Formula	Symmetry	System	Theory	Result	experimental value
strontium copper manganese selenide SrCuMnSe3	Cmcm, No. 63	-	r2SCAN meta-GGA	cell parameter a 3.980 Å; length of lattice vector b 13.27 Å; unit-cell edge length c 9.937 Å; ρ_calc 5.607 g/cc; average nearest-neighbor distance ⟨d_NN⟩ 2.571 Å; minimum interatomic distance 2.407 Å	-
lithium samarium palladium phosphide LiSmPd2P2	P-3m1, No. 164	uniaxial strain ε = -1.2% along [1-100]	DFT (PBEsol)	cell parameter a 4.069 Å; unit-cell edge length c 6.613 Å; ρ_calc 7.503 g/cc; average nearest-neighbor distance ⟨d_NN⟩ 2.517 Å; shortest Pd–X distance (X in the first shell) 2.392 Å; largest Pd–ligand distance in the first coordination shell 2.584 Å	-
Cs2SCl6	Fm-3m, No. 225	-	DFT (PBEsol)	cell parameter a 10.16 Å; ρ_calc 3.235 g/cc; average nearest-neighbor distance ⟨d_NN⟩ 2.602 Å	-
Nb2Mo2AgCu3 intermetallic	P4mm, No. 99	-	r2SCAN meta-GGA	cell parameter a 3.270 Å; unit-cell edge length c 11.40 Å; ρ_calc 9.209 g/cc; average nearest-neighbor distance ⟨d_NN⟩ 2.646 Å; shortest Mo–X distance (X in the first shell) 2.622 Å; largest Mo–ligand distance in the first coordination shell 3.270 Å	-
gallium aluminum nitride GaAl5N6	P31m, No. 157	-	r2SCAN meta-GGA	cell parameter a 5.400 Å; unit-cell edge length c 5.018 Å; ρ_calc 3.783 g/cc; average nearest-neighbor distance ⟨d_NN⟩ 1.891 Å	-
iron aluminate	Fd-3m, No. 227	-	r2SCAN0	cell parameter a 8.098 Å	a = 8.1 Å (spinel, 298 K)
tin silicide SnSi3	Cm, No. 8	+3% (001) biaxial strain	HSE06 hybrid DFT	cell parameter a 13.77 Å; length of lattice vector b 4.156 Å; unit-cell edge length c 6.913 Å; ρ_calc 3.472 g/cc; average nearest-neighbor distance ⟨d_NN⟩ 2.440 Å; shortest Sn–X distance (X in the first shell) 2.584 Å	-
K5HF4	R-3m, No. 166	-	HSE06 hybrid DFT	cell parameter a 3.837 Å; unit-cell edge length c 47.06 Å; ρ_calc 2.263 g/cc; average nearest-neighbor distance ⟨d_NN⟩ 2.707 Å	-
HfZr2Co9	R-3m	-2% biaxial strain in the (0001) plane	r2SCAN meta-GGA	cell parameter a 4.630 Å; unit-cell edge length c 23.85 Å; ρ_calc 10.03 g/cc; average nearest-neighbor distance ⟨d_NN⟩ 2.419 Å; shortest Hf–X distance (X in the first shell) 2.673 Å; largest Hf–ligand distance in the first coordination shell 3.275 Å	-
hafnium zirconium nitride HfZr3N4	P-6m2, No. 187	point defect Ti_Hf, site fraction 1/4	r2SCAN meta-GGA	cell parameter a 3.163 Å; unit-cell edge length c 10.92 Å; ⟨d_NN⟩ (dopant site, 6-fold coordination) 2.242 Å; per-atom volume change ΔV/V_0 -0.995 %	-
CsK2At3	P-3m1, No. 164	-	HSE06 hybrid DFT	cell parameter a 5.323 Å; unit-cell edge length c 13.13 Å; ρ_calc 4.335 g/cc; average nearest-neighbor distance ⟨d_NN⟩ 3.734 Å; mean separation ⟨d⟩ between potassium and its 6 closest neighbors 3.694 Å	-
scandium thiophosphate	-	two-dimensional (2D) nanosheet	HSE06 hybrid DFT	cell parameter a 6.239 Å; length of lattice vector b 6.534 Å; out-of-plane distance between the outermost atoms 4.867 Å	-
CdSb-type zinc monoarsenide	-	at 4 GPa	r2SCAN meta-GGA	cell parameter a 5.576 Å; length of lattice vector b 7.142 Å; unit-cell edge length c 7.428 Å; ρ_calc 6.301 g/cc; average nearest-neighbor distance ⟨d_NN⟩ 2.419 Å; shortest As–X distance (X in the first shell) 2.408 Å	ZnAs (Pbca): a = 5.677, b = 7.28, c = 7.559 Å (X-ray diffraction, on the paper's own axes)
Cs2CaMn2Te4	C2/m	+1.6% biaxial strain in the (010) plane	r2SCAN meta-GGA	cell parameter a 17.51 Å; length of lattice vector b 4.526 Å; unit-cell edge length c 9.156 Å; ρ_calc 4.475 g/cc; average nearest-neighbor distance ⟨d_NN⟩ 3.030 Å; shortest Te–X distance (X in the first shell) 2.692 Å	-
Mo5Ge3	P63/mcm	-	DFT (PBE)	cell parameter a 7.455 Å; unit-cell edge length c 5.143 Å	-
V13Cr3 intermetallic	Amm2, No. 38	-	r2SCAN meta-GGA	cell parameter a 5.898 Å; length of lattice vector b 8.126 Å; unit-cell edge length c 8.575 Å	-
NaH4AsO5	P21/m	N substituting for O (next to 1 As and 3 H), 10% N	DFT (PBEsol)	cell parameter a 5.514 Å; length of lattice vector b 7.182 Å; unit-cell edge length c 5.804 Å; per-atom volume change ΔV/V_0 0.764 %	-
Pb2Nb2O3(SeO3)4	C2/c	-	optB88-vdW	cell parameter a 26.803 Å; length of lattice vector b 7.042 Å; unit-cell edge length c 7.714 Å; unit cell parameter beta 94.03 degrees	-
potassium silver antimonide K3Ag3Sb2	R-3m, No. 166	-	r2SCAN meta-GGA	cell parameter a 6.148 Å; unit-cell edge length c 22.79 Å; ρ_calc 4.570 g/cc; average nearest-neighbor distance ⟨d_NN⟩ 3.081 Å; mean separation ⟨d⟩ between potassium and its 14 closest neighbors 3.814 Å	-
NbNiSn intermetallic	P63/mmc, No. 194	point defect In_Sn, site fraction 1/12	r2SCAN meta-GGA	cell parameter a 4.402 Å; unit-cell edge length c 5.825 Å; ⟨d_NN⟩ (dopant site, 3-fold coordination) 2.548 Å; per-atom volume change ΔV/V_0 -0.006 %	-
LiNbTe2	P63/mmc	-	DFT (PBEsol)	cell parameter a 3.716 Å; unit-cell edge length c 14.73 Å; ρ_calc 6.695 g/cc; average nearest-neighbor distance ⟨d_NN⟩ 2.805 Å	-
Sr2GaSbO6	I4/m	-	r2SCAN meta-GGA	cell parameter a 5.535 Å; unit-cell edge length c 7.961 Å; ρ_calc 6.300 g/cc; average nearest-neighbor distance ⟨d_NN⟩ 2.103 Å; mean separation ⟨d⟩ between strontium and its 12 closest neighbors 2.788 Å	a = 5.54, c = 7.9 Å (B-site ordered tetragonal double perovskite, 300 K, laboratory powder XRD), density 6.22 g/cm³ (tetragonal)
Ni2Mo3O8	P63mc	-	PBE+U	cell parameter a 5.806 Å; unit-cell edge length c 10.080 Å	a = 5.747, c = 9.863 Å (15 K, neutron powder diffraction)
PdSe2Br2Cl4	P-1, No. 2	at 2 GPa	r2SCAN+D3(BJ)	cell parameter a 4.992 Å; length of lattice vector b 5.895 Å; unit-cell edge length c 8.050 Å; ρ_calc 4.184 g/cc; average nearest-neighbor distance ⟨d_NN⟩ 2.247 Å; shortest Cl–X distance (X in the first shell) 2.156 Å	-
CrB-type scandium monosilicide	-	-	HSEsol	cell parameter a 3.957 Å; length of lattice vector b 9.813 Å; unit-cell edge length c 3.629 Å	a = 3.988, b = 9.882, c = 3.659 Å (powder, experimental cell quoted from ICSD 42946, on the paper's own axes)
Tl2S	R3	-	optB88-vdW	cell parameter a 12.505 Å; unit-cell edge length c 18.317 Å	a = 12.15, c = 18.19 Å (diffraction)
tantalum vanadium nitride Ta2VN3	P-6m2, No. 187	-	r2SCAN meta-GGA	cell parameter a 2.889 Å; unit-cell edge length c 8.414 Å	-
chalcopyrite-type zinc germanium phosphide	-	point defect Ru_Zn, site fraction 1/8	r2SCAN meta-GGA	cell parameter a 5.463 Å; unit-cell edge length c 10.62 Å; ⟨d_NN⟩ (dopant site, 4-fold coordination) 2.245 Å; per-atom volume change ΔV/V_0 -0.291 %	-
bixbyite lutetium oxide	-	-	r2SCAN meta-GGA	cell parameter a 10.358 Å	a = 10.39 Å (D5_3 (bixbyite type), diffraction)
beryllium mercury sulfide BeHg3S4	P-43m, No. 215	-	r2SCAN meta-GGA	cell parameter a 5.654 Å; ρ_calc 6.788 g/cc; average nearest-neighbor distance ⟨d_NN⟩ 2.302 Å; mean separation ⟨d⟩ between mercury and its 4 closest neighbors 2.566 Å	-
hafnium titanium nitride Hf3TiN4	C2/m, No. 12	point defect C_N (site 1 of 5), site fraction 1/24	r2SCAN meta-GGA	cell parameter a 10.01 Å; length of lattice vector b 4.477 Å; unit-cell edge length c 8.944 Å; ⟨d_NN⟩ (dopant site, 6-fold coordination) 2.201 Å; per-atom volume change ΔV/V_0 0.327 %	-
K2BeGeTe4	I-4	+3% biaxial strain in the (001) plane	r2SCAN meta-GGA	cell parameter a 7.988 Å; unit-cell edge length c 8.674 Å; ρ_calc 4.022 g/cc; average nearest-neighbor distance ⟨d_NN⟩ 2.787 Å; shortest Te–X distance (X in the first shell) 2.478 Å; largest Te–ligand distance in the first coordination shell 2.638 Å	-